DFT results

C2H8Cl2CuN4 [C2/c], (100) surface, ending in H over H, C, H, H and H, from the bulk band edges
functional: r2SCAN+rVV10
surface EA: 4.00 eV

rhombohedral cadmium uranate
functional: DFT (r2SCAN)
remark: without LO-TO splitting
highest Γ-point phonon frequency: 659 cm-1

LaGaGe2 [P-3m1, #164]
functional: DFT (r2SCAN)
average volume per atom: 23.2 A^3/atom

NH4CaBr3 [Pnma, #62]
functional: hybrid DFT (HSE06)
calculated Eg: 5.53 eV

Bi2ZnS4 [C2/m, #12]
functional: DFT (r2SCAN)
remark: has imaginary modes
high-frequency dielectric constant ε∞: 9.92
optical index n: 3.15
linear birefringence: 0.500
reflectivity below the band gap: 0.268
electronic contribution to the polarizability: 29.8 Å³ per formula unit
highest polar LO phonon frequency: 343 cm-1

FrPtTl [C2/m, #12]
functional: DFT (r2SCAN)
Pt 5d orbital occupancy per atom: 9.2
occupied Pt 5d band center relative to the Fermi level: -2.39 eV
Tl 6s orbital occupancy per atom: 1.6
occupied Tl 6s band center relative to the Fermi level: -6.22 eV
Tl 6p orbital occupancy per atom: 1.7
occupied Tl 6p band center relative to the Fermi level: -2.74 eV

ordered InSe0.25S0.75 [Pmn21, #31]
functional: HSE06 + SOC
S_undoped(900 K): -554 μV/K

thiospinel Co2MnS4
functional: DFT (r2SCAN)
sulfur electric field gradient (EFG) asymmetry parameter: 0.00
size of the S NMR quadrupolar coupling CQ: 1.45 MHz
highest S NQR frequency: 0.723 MHz

ScHfZr [I4mm, #107]
functional: DFT (r2SCAN)
bare plasma frequency ωpl: 3.49 eV
Fermi-surface rms average of vF: 2.71 ×10⁵ m/s
ρλ: 11.8 ×10⁻¹⁶ Ω m²
smallest intraband plasma frequency: 3.35 eV
highest plasma frequency ωp in any direction: 3.76 eV
product of bulk resistivity and mean free path (ρ0λ) along the optimal axis: 10.6 ×10⁻¹⁶ Ω m²

Ba2CaF6 [Immm, #71], O_F, at fractional coordinates (0, 0.23, 0.15), position 8l
functional: r2SCAN with HSE06 band edges
charge-state transition level (+3/+2) referenced to the VBM: 0.07 eV
charge-state transition level (+3/+2) under the CBM: 8.58 eV
charge-state transition level (+2/+1) referenced to the VBM: 0.87 eV
charge-state transition level (+2/+1) under the CBM: 7.78 eV
charge-state transition level (+1/0) referenced to the VBM: 2.22 eV
charge-state transition level (+1/0) under the CBM: 6.43 eV

Cs2Pd3Se4 [Fmmm]
functional: hybrid DFT (HSE06)
calculated Eg: 1.89 eV

corundum-type indium sulfide
functional: DFT (r2SCAN)
average volume per atom: 22.3 A^3/atom
measured: volume 21.83 Å³/atom (diffraction)